First-principles data

## ordered ScP₀.₅As₀.₅ (P6₃/mmc, hexagonal)
PBEsol results
bulk modulus K: 98 GPa

## YMg₂Pt₂ (I4/mmm, tetragonal)
r2SCAN results
bulk modulus K: 99 GPa

## VTeO4F (P21)
r²SCAN+rVV10 results
bulk modulus K: 30 GPa

## delta-AlO(OH) (Pmn2₁, orthorhombic)
MS2 results
bulk modulus K: 168 GPa
lab value: bulk modulus 162.9 GPa (single crystal, Brillouin scattering)

## HfAu₄Cd (C2/m, monoclinic), on the lattice of HfAu4Zn
MACE-MPA-0 (machine-learned potential) results
bulk modulus K: 176 GPa

## Ga₄Al₂As₅Sb (P3m1, trigonal)
PET-MAD-S 1.6 (machine-learned potential) results
bulk modulus K: 62 GPa

## Zr₅ZnSn₃ (P6₃/mcm, hexagonal)
r2SCAN results
bulk modulus K: 115 GPa

## ordered SrLiSi₀.₅Ge₀.₅ (P4mm, tetragonal)
PBEsol results
bulk modulus K: 36 GPa

## Mg4Pt5Ga (P4/mmm)
r2SCAN results
bulk modulus K: 145 GPa

## Mo₃Co₃C (Fd3̄m, cubic)
r2SCAN results
bulk modulus K: 245 GPa

## Mg4Rh2CoAu (R-3m)
SevenNet-0 (machine-learned potential) results
bulk modulus K: 94 GPa

## ScHf₂Sn (Cmcm, orthorhombic)
r²SCAN+rVV10 results
bulk modulus K: 91 GPa

## ZrCu₂Zn (P6₃/mmc, hexagonal)
r2SCAN results
bulk modulus K: 135 GPa

## Zr₂Mn₃Si (P6₃/mmc, hexagonal)
r2SCAN results
bulk modulus K: 87 GPa

## Y3Ga2Ge2 (C2/m)
r2SCAN results
bulk modulus K: 80 GPa

## ordered Cd₀.₄Zn₀.₆In₀.₂Ga₀.₈AsS (Pmm2, orthorhombic)
r2SCAN results
bulk modulus K: 69 GPa

## ZrNb₃O₆ (R3̄, rhombohedral)
r2SCAN results
bulk modulus K: 147 GPa

## ScIn(PO4)2 (I-4m2)
r2SCAN results
bulk modulus K: 167 GPa

## SrZnSn (P6₃/mmc, hexagonal)
r2SCAN results
bulk modulus K: 43 GPa

## AgMgGaSe₃ (I4̄2d, tetragonal)
r²SCAN+rVV10 results
bulk modulus K: 56 GPa

## DyPo (Fm3̄m, cubic)
r²SCAN+rVV10 results
bulk modulus K: 63 GPa

## NbRu₅Ge₄ (P4/mmm, tetragonal)
r2SCAN results
bulk modulus K: 242 GPa

## CaMgSi₂O₆ diopside, on the r2SCAN structure
RPA results
remark: Reuss's bound; only a stand-in for this quantity
bulk modulus K: 118 GPa
lab value: bulk modulus 117.2 GPa (single crystal, single-crystal X-ray P-V data to 10.16 GPa)

## LiSr4B3N6 (Im-3m)
r2SCAN results
bulk modulus K: 79 GPa

## ordered Cu₃Ta₀.₅Nb₀.₅Te₄ (P4̄m2, tetragonal)
r2SCAN results
bulk modulus K: 34 GPa

## ordered ScSe₀.₂S₀.₈ (Immm, orthorhombic)
r2SCAN results
bulk modulus K: 102 GPa

## ordered In₀.₅Al₀.₅P₀.₅Sb₀.₅ (P3m1, trigonal)
PBEsol results
bulk modulus K: 59 GPa

## ZrPd₂Al₃ (P6/mmm, hexagonal)
r2SCAN results
bulk modulus K: 146 GPa

## Hf₃NiN (Cmcm, orthorhombic)
PBEsol results
bulk modulus K: 186 GPa

## YZrFe₆B₄ (Pmmm, orthorhombic)
r2SCAN results
bulk modulus K: 191 GPa

## Y₂CuAl₃ (Cm, monoclinic)
r2SCAN results
bulk modulus K: 82 GPa

## Zr₃IrRhNiAl₃ (P6̄, hexagonal)
PET-OMat-S (machine-learned potential) results
bulk modulus K: 143 GPa